r²SCAN+rVV10 run on NiAs-type LaI finished: average QTAIM charge of La = 0.88 e, average QTAIM charge of I = -0.88 e
DFT-r2SCAN run on CaYMgAg (P4mm, no. 99) finished: free-carrier plasma energy without interband screening = 3.83 eV, unscreened plasma energy (minimum over polarisation directions) = 3.26 eV, energy of the lowest plasmon mode = 10.62 eV, −Re(ε)/Im(ε) at a wavelength of 633 nm = 0.51, solar absorptivity of the opaque material = 37 %, visible transmittance T_vis at a film thickness of 10 nm = 44 %
PET-MAD-S 1.6 (machine-learned potential) run on InGa2Al4N7 (R3m, no. 160) (remark: without LO-TO splitting) finished: highest Γ-point phonon frequency = 823 1/cm
r²SCAN+rVV10 run on C14H12CuN8S2 (C2/c, no. 15) finished: shear modulus = 6.2 GPa, Young's modulus of elasticity = 16.4 GPa, Poisson's ratio = 0.33, calculated density = 1.77 g/cc, bulk modulus −V(∂P/∂V) = 15.4 GPa, universal anisotropy = 1.1
optB88-vdW run on In4Te3 (Pnnm, no. 58) finished: E_f = -0.30 eV atom⁻¹; vs observed: formation enthalpy -235.5 kJ/mol (powder, 298.15 K, bomb calorimetry of the reaction with Te to InTe)
PBEsol with spin–orbit coupling run on BaIrAl2 (Cmcm) finished: resistivity ρ at 300 K = 45.0 μΩ·cm
PET-OMat-S (machine-learned potential) run on Ca2Ag3Ga (Cm, no. 8) finished: mean atomic volume = 23.2 Å³ per atom
DFT-PBEsol run on Zr4B2C2O (P-3m1, no. 164) finished: mean atomic volume = 11.7 Å³ per atom
DFT-r2SCAN run on Sr3LaGe4O12 (Im-3m) finished: mean atomic volume = 11.5 Å³ per atom
WC run on TaMo2CN2 (Cm, no. 8) finished: calculated electronic band gap = 0.00 eV
DFT-r2SCAN run on o-Zr3N4, nickel in an interstitial position finished: ΔV_rel(Ni_i) = 6.5 Å3, change in total magnetic moment of the cell on adding one Ni atom = 1.03 μ_B
DFT-r2SCAN run on Ca2HfPt4Ga3 (P-4m2, no. 115) finished: mean Bader basin volume V_Bader of Ca = 13.6 Å3, mean Bader basin volume V_Bader of Hf = 14.8 Å3, mean Bader basin volume V_Bader of Pt = 26.2 Å3, mean Bader basin volume V_Bader of Ga = 15.4 Å3
DFT-r2SCAN run on Ca3GeO5 (P-43m, no. 215), (001) biaxial strain, ε = -1% (remark: doubtful) finished: hole effective mass (harmonic mean over directions) = 2.038 mₑ
DFT-r2SCAN run on Ga6Se (P4/mmm, no. 123) finished: calculated density = 5.78 g/cc, decomposition energy ΔEd (compound minus competing phases) = 321 meV per atom, cohesive energy per atom = 2.67 eV atom⁻¹, DOS at the Fermi level = 0.37 per eV per atom
optPBE-vdW run on ZrGeO4 (Cm, no. 8), at the lattice parameters of TiGeO4 finished: me* = 0.66 mₑ
r²SCAN+rVV10 run on Hf2Si (101)/SrCuAs (10-10) (remark: this method failed a lab check: work of separation) finished: work of separation = 1.97 J/m^2